Simulation summary

## hexagonal HfZrSbAs in P63mc
r2SCAN results
convex hull distance ΔE_hull: 0.0 meV/atom
cohesive energy Ec: 5.40 eV/atom
Fermi-level density of states: 0.26 per eV per atom
band value of the electronic specific heat coefficient: 2.40 mJ/(mol K²)
density: 8.79 g cm⁻³
formation enthalpy with spin-orbit coupling: -1.034 eV/atom

## monoclinic Pd2GaAl8 in C2/m
r2SCAN results
convex hull distance ΔE_hull: 77 meV/atom
cohesive energy Ec: 3.92 eV/atom
Fermi-level density of states: 0.22 per eV per atom
band value of the electronic specific heat coefficient: 5.7 mJ/(mol K²)
density: 4.70 g cm⁻³

## orthorhombic Ca2RhCuSn4 in Amm2
r2SCAN results
convex hull distance ΔE_hull: 27 meV/atom
cohesive energy Ec: 3.85 eV/atom
Fermi-level density of states: 0.34 per eV per atom
band value of the electronic specific heat coefficient: 6.40 mJ/(mol K²)
density: 6.63 g cm⁻³
formation enthalpy with spin-orbit coupling: -0.529 eV/atom

## tetragonal LaPd2Si2 in P4/nmm
r2SCAN results
convex hull distance ΔE_hull: 22 meV/atom
cohesive energy Ec: 5.23 eV/atom
Fermi-level density of states: 0.50 per eV per atom
band value of the electronic specific heat coefficient: 5.90 mJ/(mol K²)
density: 7.38 g cm⁻³
experiment: LaPd2Si2 (I4/mmm): Sommerfeld coefficient 6 mJ/(mol K²) (at a low temperature, from the heat capacity)

## tetragonal WFe2Ir in P4/mmm
r2SCAN results
convex hull distance ΔE_hull: 144 meV/atom
cohesive energy Ec: 6.12 eV/atom
Fermi-level density of states: 0.56 per eV per atom
band value of the electronic specific heat coefficient: 5.28 mJ/(mol K²)
density: 15.39 g cm⁻³
formation enthalpy with spin-orbit coupling: -0.019 eV/atom

## rhombohedral RuRh2Pd in R-3m
r2SCAN results
convex hull distance ΔE_hull: 28 meV/atom
cohesive energy Ec: 5.30 eV/atom
Fermi-level density of states: 0.94 per eV per atom
band value of the electronic specific heat coefficient: 8.88 mJ/(mol K²)
density: 12.3 g cm⁻³

## tetragonal Ba5Ca2Ta3O15 in I4/m
r2SCAN results
convex hull distance ΔE_hull: 40 meV/atom
cohesive energy Ec: 6.46 eV/atom
Fermi-level density of states: 0.28 per eV per atom
band value of the electronic specific heat coefficient: 16.5 mJ/(mol K²)
density: 6.86 g cm⁻³
formation enthalpy with spin-orbit coupling: -3.223 eV/atom

## Tb4CoCd in F-43m
r2SCAN results
convex hull distance ΔE_hull: 0.0 meV/atom
Fermi-level density of states: 0.67 per eV per atom
band value of the electronic specific heat coefficient: 9.48 mJ/(mol K²)
density: 8.92 g cm⁻³

## tetragonal PtCuZn2 in I4/mmm
r2SCAN results
convex hull distance ΔE_hull: 0.0 meV/atom
cohesive energy Ec: 3.53 eV/atom
Fermi-level density of states: 0.29 per eV per atom
band value of the electronic specific heat coefficient: 2.76 mJ/(mol K²)
density: 12.07 g cm⁻³
formation enthalpy with spin-orbit coupling: -0.385 eV/atom

## rhombohedral Ta5W2 in R-3m
r2SCAN results
convex hull distance ΔE_hull: 5 meV/atom
cohesive energy Ec: 8.02 eV/atom
Fermi-level density of states: 0.94 per eV per atom
band value of the electronic specific heat coefficient: 15.47 mJ/(mol K²)
density: 17.41 g cm⁻³
formation enthalpy with spin-orbit coupling: -0.061 eV/atom

## tetragonal FeAl3Si2 in I4cm
r2SCAN results
convex hull distance ΔE_hull: 38 meV/atom
cohesive energy Ec: 4.26 eV/atom
Fermi-level density of states: 0.19 per eV per atom
band value of the electronic specific heat coefficient: 2.64 mJ/(mol K²)
density: 3.74 g cm⁻³

## tetragonal Pd9InSb2 in P4/mmm
r2SCAN results
convex hull distance ΔE_hull: 21 meV/atom
cohesive energy Ec: 4.13 eV/atom
Fermi-level density of states: 0.33 per eV per atom
band value of the electronic specific heat coefficient: 9.4 mJ/(mol K²)
density: 11.29 g cm⁻³
formation enthalpy with spin-orbit coupling: -0.425 eV/atom